Simulation summary

Formula  Symmetry  Case  expt.  Theory  Remark  Result
scandium yttrium aluminum nitride (ScYAlN3)  #156  -  -  MACE-MPA-0 (machine-learned potential)  -  frequency of the lowest Γ-point optical mode (negative values denote imaginary frequencies) 130.8 1/cm
hafnium titanium carbide (HfTi2C3)  #139  -  -  GGA-PBEsol  -  frequency of the lowest Γ-point optical mode (negative values denote imaginary frequencies) 180.2 1/cm; phonon-induced electrical resistivity parallel to the basal plane at 300 K 21.50 μΩ-cm; phonon contribution to the c-axis resistivity at 300 K 17.45 μΩ-cm; λe-ph 0.194; mean free path le of conduction electrons at 300 K 18.94 nm
Sr3Zr2PbO9  P4/mmm  -  -  SevenNet-l3i5 (machine-learned potential)  -  frequency of the lowest Γ-point optical mode (negative values denote imaginary frequencies) -87.31 1/cm
rock-salt calcium oxide  #225  +3% uniaxial strain parallel to [001]  -  GGA-PBEsol  -  frequency of the lowest Γ-point optical mode (negative values denote imaginary frequencies) 196.6 1/cm
La-Sc compound LaSc  #123  -2% equibiaxial strain in (001)  -  optB88-vdW  -  frequency of the lowest Γ-point optical mode (negative values denote imaginary frequencies) 142.3 1/cm
w-aluminum nitride  -  -  thermal conductivity 180 W/(m K) (ceramic, sintered), thermal conductivity 2.5 W/(cm K) (single crystal, 300 K, grown by sublimation), thermal conductivity 260 W/(m K) (substrate ceramic)  GGA-PBEsol  -  frequency of the lowest Γ-point optical mode (negative values denote imaginary frequencies) 235.5 1/cm; κl,avg (300 K) 304.6 W/m·K; κL perpendicular to c at 300 K 314.8 W/m·K; c-axis component of the lattice thermal conductivity tensor at 300 K 284.2 W/m·K; lattice thermal conductivity (κxx + κyy + κzz)/3 at 300 K with one isotope per element 305.0 W/m·K
Ta3HfC4  I4/mmm  -  -  PET-OMAD-S (machine-learned potential)  -  frequency of the lowest Γ-point optical mode (negative values denote imaginary frequencies) 113.7 1/cm
tetragonal SrC2  I4/mmm  -  -  GGA-PBEsol  -  frequency of the lowest Γ-point optical mode (negative values denote imaginary frequencies) 194.7 1/cm
CoAl3  P4/mmm  -  -  PET-OMat-S (machine-learned potential)  -  frequency of the lowest Γ-point optical mode (negative values denote imaginary frequencies) 70.27 1/cm
TaWRuC  P-6m2  -  -  GGA-PBEsol  -  frequency of the lowest Γ-point optical mode (negative values denote imaginary frequencies) 47.91 1/cm; phonon-induced electrical resistivity parallel to the basal plane at 300 K 29.75 μΩ-cm; phonon contribution to the c-axis resistivity at 300 K 52.02 μΩ-cm; λe-ph 0.643; mean free path le of conduction electrons at 300 K 3.221 nm
Ga2PAs  #156  -2% equibiaxial strain in (10-10)  -  GFN1-xTB (tight binding)  -  frequency of the lowest Γ-point optical mode (negative values denote imaginary frequencies) 54.19 1/cm
cubic CsO4Cl  #216  +2.4% biaxial (001) strain at constant perpendicular cell length  -  PW91  -  frequency of the lowest Γ-point optical mode (negative values denote imaginary frequencies) -37.83 1/cm
AuPd2In  P-3m1  -  -  PET-MAD-S 1.6 (machine-learned potential)  -  frequency of the lowest Γ-point optical mode (negative values denote imaginary frequencies) 69.30 1/cm
Ta-Cu-Al compound Ta2CuAl5  #123  -  -  EAM (force field)  -  frequency of the lowest Γ-point optical mode (negative values denote imaginary frequencies) 61.98 1/cm
titanium niobium nitride (TiNbN2)  #187  -  -  PET-OMat-S (machine-learned potential)  -  frequency of the lowest Γ-point optical mode (negative values denote imaginary frequencies) 221.6 1/cm
Mg2SSe  #115  +1% equibiaxial strain in (001)  -  GGA-PBEsol  -  frequency of the lowest Γ-point optical mode (negative values denote imaginary frequencies) 99.73 1/cm; one-third of the trace of the high-frequency dielectric tensor 4.467; direction-averaged n(0) 2.114; optical anisotropy Δn (ne − no) -0.002
PtPdSi2  P21/m  -  -  PET-OMat-S (machine-learned potential)  -  frequency of the lowest Γ-point optical mode (negative values denote imaginary frequencies) 44.73 1/cm
D022 tantalum trialuminide  -  -  -  GGA-PBEsol  -  frequency of the lowest Γ-point optical mode (negative values denote imaginary frequencies) 162.7 1/cm
nickel oxide (Ni3O4)  #227  +1% equibiaxial strain in (001)  -  GGA-PBEsol  -  frequency of the lowest Γ-point optical mode (negative values denote imaginary frequencies) 171.7 1/cm
B2 ScAg  Pm-3m  +3% uniaxial strain along [001]  -  PET-OMAD-S (machine-learned potential)  -  frequency of the lowest Γ-point optical mode (negative values denote imaginary frequencies) 167.9 1/cm
La-Pd compound LaPd  #63  -  -  PET-OMAD-S (machine-learned potential)  doubtful: it relaxed to a cell whose proportions differ from the given one's by over 8%  frequency of the lowest Γ-point optical mode (negative values denote imaginary frequencies) 55.70 1/cm
layered α-lithium aluminate  -  -  LiAlO2 (P41212): thermal conductivity 13.5 W/(m K) (300 K, experimental value quoted from Ortiz et al.)  GGA-PBEsol  -  frequency of the lowest Γ-point optical mode (negative values denote imaginary frequencies) 250.7 1/cm; κl,avg (300 K) 23.23 W/m·K; κL perpendicular to c at 300 K 29.82 W/m·K; c-axis component of the lattice thermal conductivity tensor at 300 K 10.07 W/m·K; lattice thermal conductivity (κxx + κyy + κzz)/3 at 300 K with one isotope per element 24.11 W/m·K
Rb2Te (rubidium telluride)  #225  fixed Rb2Se cell  -  PET-MAD-S 1.6 (machine-learned potential)  -  frequency of the lowest Γ-point optical mode (negative values denote imaginary frequencies) 92.12 1/cm
WC-type HfS  P-6m2  -  -  DFT-LDA  -  frequency of the lowest Γ-point optical mode (negative values denote imaginary frequencies) 321.1 1/cm